## hexagonal LiBa2Mg2N3 (P6_3/mmc), gap: HSE06, wavelength: 589, thickness: 50
an independent-particle absorption spectrum (r²SCAN, shifted to HSE06's gap) results
calculated blueshift of the optical absorption onset from the electronic band gap: 0.16 eV
n(589 nm): 2.97
optical anisotropy Δn (589 nm): 0.497

## fluorite-type AuGa2
DFT-PBEsol results
calculated density: 9.915 g/cc
average nearest-neighbor distance: 2.635 Å
a-axis lattice constant: 6.085 Å
⟨d⟩ from the Au site to its 8 NNs: 2.635 Å
experimental value: a = 6.075 Å (fluorite type)

## trigonal Pt2Al3 (P-3m1), uniaxial strain ε = +0.5% along [0001]
DFT (r2SCAN) results
D(E) averaged from about 0.2 eV below to about 0.2 eV above E_F: 0.162 states/eV per atom
direction-averaged ω_p: 5.523 eV
bare in-plane plasma frequency ω_p,ab: 6.028 eV
ω_p ∥ c: 4.341 eV
direction-averaged resistivity scaling figure of merit (ρ_0λ): 17.42 10⁻¹⁶ Ω m²
basal-plane resistivity scaling figure of merit (ρ_0λ): 14.60 10⁻¹⁶ Ω m²

## monoclinic Li3Co4Cr3O10 (C2)
r²SCAN+U results
maximum magnetic moment on an individual atom: 2.61 Bohr magnetons
magnetization: 1.35 T
energy by which FM order is favored over the best competing order: 3 meV per magnetic atom

## CsS2O3 (C2)
r²SCAN+rVV10 results
calculated electronic band gap: 4.16 eV

## CF-type monocalcium aluminate
DFT (r2SCAN) results
ε_elec from r2SCAN: 3.34

## Li2GdGaS4 (I-42m)
DFT (r2SCAN) results
maximum magnetic moment on an individual atom: 7.00 Bohr magnetons
magnetization: 0.00 T
energy by which FM order is favored over the best competing order: -3 meV per magnetic atom

## CuAl2-type Ta2Ni
MACE-MPA-0 (machine-learned potential) results
V/N: 15.7 Å³ per atom
experimental value: volume 15.55 Å³/atom (diffraction)

## monoclinic MoW2S6 (Cm), isolated sheet, thickness of 2 layers
SevenNet-0+D3(BJ) (machine-learned potential) results
energy of cleavage: 0.54 J/m^2

## FeSi-type PtAl
DFT-PBEsol results
bulk resistivity at room temperature: 24.8 μΩ cm
experimental value: resistivity 51 μΩ cm (cubic chiral B20 (FeSi type), single crystal, 300 K, electrical transport)

## tetragonal TlFeS2 (I-42d)
DFT (r2SCAN) results
calculated density: 5.36 g/cc
crystal binding energy relative to isolated atoms: 3.70 eV atom⁻¹
experimental value: TlFeS2 (raguinite): density 6.33 g/cm³ (from X-ray cell)

## fluorite-type titanium hydride, ε_biax = -1% in the (001) plane
PET-MAD-S 1.6 (machine-learned potential) results
V/N: 7.2 Å³ per atom
experimental value: unstrained TiH2 (Fm-3m): volume 7.42 Å³/atom (diffraction)

## Tl (P63/mmc)
DFT-PBEsol results
bulk modulus K: 36 GPa
experimental value: bulk modulus 35.9 GPa (hcp)

## rhombohedral FeVO3 (R3c), double counting: following, kelvin: 600
PBEsol+DMFT at 600 K, paramagnetic results
maximum persistent local moment μ_loc (one Cartesian component, paramagnetic DMFT): 4.7 Bohr magnetons

## monoclinic Si2O2NF (Cc)
optB86b-vdW results
calculated minimum vertical gap of the isolated monolayer minus its band gap: 0.00 eV
single-layer E_vac − E_VBM (E_vac − E_F for a metal): 8.34 eV
vacuum level difference across the freestanding monolayer: 0.00 eV
calculated E_g(monolayer) − E_g(bulk): 0.23 eV
areal magnetization of an isolated monolayer: 0 μB per nm²

## U3BC2 (C2/m)
DFT (r2SCAN) results
maximum magnetic moment on an individual atom: 1.42 Bohr magnetons
magnetization: 0.00 T
absolute value of the spin polarization at E_F: 0.0 %
energy by which FM order is favored over the best competing order: -44 meV per magnetic atom

## antifluorite rubidium selenide
PET-MAD-S 1.6 (machine-learned potential) results
V/N: 43.2 Å³ per atom
experimental value: volume 42.97 Å³/atom (diffraction)

## Be2B3 (R-3m)
DFT-PBE results
formation enthalpy: -0.02 eV atom⁻¹

## trigonal Cs3KZnSe3 (P31c)
PET-MAD, harmonic (on a structure that the potential relaxed and DFT didn't) results
MLIP-predicted lowest ω_opt(Γ) (< 0 if imaginary): 9 1/cm
MLIP highest zone-center phonon frequency without the non-analytical correction: 233 1/cm
minimum phonon frequency over cell-doubling q-points with a machine-learned interatomic potential (negative values denote imaginary frequencies): 17 1/cm
most negative phonon frequency (MLIP, 0 if no imaginary modes): 0 1/cm
MLIP maximum phonon frequency: 243 1/cm
average vibrational frequency calculated with a machine-learned force field: 90 1/cm

## hexagonal Na2Zn2AsP (P-6m2)
DFT-PBEsol results
V/N: 20.6 Å³ per atom

## monoclinic SrLaON (P2_1/c)
DFT-PBE results
net spin moment: 0.00 Bohr magnetons per atom

## cubic FeZrS (F-43m)
DFT (r2SCAN) results
V/N: 14.9 Å³ per atom

## SrMg3Zn (P4/nmm)
DFT-PBEsol results
calculated density: 2.96 g/cc
Fermi-level density of states: 0.47 per eV per atom

## tetragonal HfS2 (hafnium disulfide) (P4_2/mnm)
r²SCAN+rVV10 results
V/N: 22.4 Å³ per atom

## cristobalite-type boron arsenate, under biaxial strain of +1.5% in the (001) plane, other dimensions fixed
DFT (r2SCAN) results
E(ε) − E(0): 1.097 meV per atom
mean in-plane normal stress in the tension-positive convention: 1.585 GPa

## orthorhombic IrOsO4 (Cmmm)
DFT (r2SCAN) results
maximum magnetic moment on an individual atom: 0.25 Bohr magnetons
magnetization: 0.00 T
absolute value of the spin polarization at E_F: 0.0 %
energy by which FM order is favored over the best competing order: -9.7 meV per magnetic atom

## orthorhombic ordered WSi1.5Ge0.5 (Amm2)
DFT-PBEsol results
V/N: 13.8 Å³ per atom

## RbSnCl3 (Pna21)
r²SCAN+rVV10 results
net spin moment: 0.00 Bohr magnetons per atom

## tetragonal Li5OBr3 (P4/mmm)
DFT (r2SCAN) results
V/N: 16.2 Å³ per atom

## zincblende zinc sulfide (F-43m), ε_biax = +0.8% in the (001) plane
rev-vdW-DF2 results
calculated minimum direct band gap: 1.918 eV
experimental value: unstrained ZnS (cubic, F-43m): band gap 3.68 eV (298 K)

## triclinic Cu5Ni2O7 (P-1)
DFT (r2SCAN) results
net spin moment: 0.00 Bohr magnetons per atom

## (0 1 0)-oriented monoclinic Ge2BiSbTe5 surface (Cm), thickness t = 9.3 Å
DFT-PBE results
surface energy per unit area: 0.17 J/m^2